Within PBEsol, ZrOs in Pm-3m is found to have a volume of 17.1 Å³/atom. When it is measured, the volume is 17.37 Å³/atom (diffraction).

orthorhombic LiCa2Ag2 in Immm was studied in PBEsol, where its volume equals 24.0 Å³/atom.

Within r2SCAN+rVV10, Ba3Au2O6 in C2/m is found to have a density of 7.78 g/cm3 and an energy of cohesion of 4.73 eV atom⁻¹.

tetragonal Mn3Co6Sn2As in I4/mmm (double counting: fixed, kelvin: 600) was studied in PBEsol+DMFT at 600 K with a fixed double counting, where its magnetic-ion PDOS normalized to the total DOS at the poorer DMFT gap edge (0 when the gap is absent or determined by a wide band) equals 0.0 %.

A freestanding sheet of monoclinic TiSnS4 in P2/m (1 layer) was studied in PBE+D3(BJ), where its surface EA equals 6.28 eV.

tetragonal Fe3Be8Al in I-42d was studied in r2SCAN, where its volume equals 8.8 Å³/atom.

Within r2SCAN, trigonal Ge2TaSe4 in P3m1 is found to have a density of 5.96 g/cm3, an energy relative to competing phases of 51 meV/atom, an energy of cohesion of 4.18 eV atom⁻¹ and a total density of states (TDOS) at EF of 0.29 per eV per atom.

Within r2SCAN, hexagonal ThPtAu in P-6m2 is found to have a ΔHf of -0.93 eV atom⁻¹.

Within r2SCAN+rVV10, monoclinic PdSeS in Cc is found to have an exfoliation energy of 23.3 meV Å⁻².

Within phonons alone in r2SCAN, at 300 K, LiCa2Pd2 in Immm is found to have a r2SCAN electron mean free path at 300 K of 23.8 nm.

Within r2SCAN, orthorhombic LaCuGe2 in Cmcm is found to have a charge-current spin polarization Pj (majority spin positive) of 0.0 %, a smallest unscreened plasma frequency for any polarisation direction of 2.60 eV, a maximum directional plasma frequency ωp,max of 3.92 eV, a resistivity × mean free path (ρλ) of 26.3 10⁻¹⁶ Ω m², a best-axis ρλ product of 22.6 10⁻¹⁶ Ω m² and a resistivity × electron MFP, worst axis of 36.0 10⁻¹⁶ Ω m².

Within r2SCAN+rVV10, monoclinic NbVO3(OH) in Cc is found to have a density of 4.98 g/cm3 and an energy of cohesion of 6.04 eV atom⁻¹.

tetragonal InPS4 in I-4 was studied in r2SCAN, where its density equals 3.04 g/cm3, its energy relative to competing phases equals -7 meV/atom and its energy of cohesion equals 3.43 eV atom⁻¹. In experiments on it, the density is 3.177 g/cm³ (tetragonal, calculated from X-ray cell).

hexagonal SrAu4Zn in P-6m2 was studied in r2SCAN+rVV10, where its calculated band-gap energy equals 0.00 eV.

Within GFN1-xTB (tight binding), hexagonal MoNbSe4 in P-6m2 is found to have a density of states within about 0.4 eV of the Fermi energy of 0.553 states/eV per atom.

orthorhombic CsRbPtP2 in Cmcm was studied in r2SCAN+rVV10, where its density equals 5.26 g/cm3, its energy relative to competing phases equals 31 meV/atom and its energy of cohesion equals 3.61 eV atom⁻¹.

AlO(OH) in Cmc21 was studied in r2SCAN+rVV10, where its ferroelectric double-well depth equals 34.2 meV/atom and its polarisation reversal barrier equals 34.2 meV/atom.

tetragonal SrAg2Si2 in I4/mmm was studied in PBEsol (remark: without LO-TO splitting), where its highest phonon wavenumber at q = 0 (without LO–TO splitting) equals 404 cm⁻¹.

cryolite-type Na3ScCl6 was studied in HSE06, where its calculated smallest direct gap equals 5.66 eV.

Within r2SCAN, orthorhombic NaLiSc2O4 in Imma is found to have a ΔHf of -3.14 eV atom⁻¹.

Within r2SCAN, tetragonal Ba2CuIrO6 in I4/m is found to have a ΔHf of -1.79 eV atom⁻¹.

Within PBE, LiBeN in P63/mmc is found to have a shear modulus of elasticity of 92 GPa and an elastic modulus of 218 GPa.

Within r2SCAN+U, tetragonal MgNiO2 in P4/mmm is found to have a bulk modulus B0 of 189 GPa.

EuAc3O4S2 in P3m1 was studied in r2SCAN, where its ΔHf equals -3.24 eV atom⁻¹.